FeRh3Bi12 [R-3] was studied in DFT-LDA, where its net magnetic moment equals 0.0 μB per atom.
Within r²SCAN, SrCaMoTe4 [P2/m] is found to have a formation energy of -1.2 eV per atom.
Within HSE06+BSE, SrAgRhH6 [F-43m] (on the lattice of CaAgRhH6) is found to have a refractive index at 589 nm with excitons of 2.476.
CuPt-ordered InGaAs2 [R3m] was studied in r²SCAN+rVV10, where its net magnetic moment equals 0.0 μB per atom.
MoTe2 [P-6m2, hexagonal] was studied in SCAN, where its calculated band gap equals 1.1 eV. Measurements on MoTe2 (2H hexagonal, P63/mmc) find a band gap of 0.83 eV.
Ba2PbS3 [P-3m1] (P-3m1 order with 33% unlike pairs) was studied in GGA-PBEsol, where its calculated band gap equals 1.9 eV.
Within r²SCAN, LuTiGe [P4/nmm, tetragonal] is found to have a states at the Fermi level of 0.40 per eV per atom.
Within r²SCAN+U, CaNi2O4 [P2/c, monoclinic] is found to have an effective density of valence states at 300 K of 2.9e+20 per cm³, a distance to the next valence band of its spin of 0.00 eV and a distance to the valence top of the other spin of 0.08 eV.
Within r²SCAN, a (2 0 1)-oriented YSc2Zr2N5 surface [C2/m, monoclinic] is found to have a work function of 1.9 eV.
Within SCAN+rVV10, SnSiP2 [I-42d, tetragonal] is found to have a volume of 21 Å³ per atom.
Within HSEsol, KNO2 [Amm2, orthorhombic] is found to have a calculated smallest direct gap of 4.147 eV and a hole mass (harmonic mean over directions) of 3.142 m_e.
Gold on the cadmium site in tetragonal CdP2 was studied in r²SCAN, against HSE06's band edges, where its defect's acceptor level, above the valence-band top equals 0.56 eV and its defect's deepest level, from the nearer band edge equals 0.56 eV.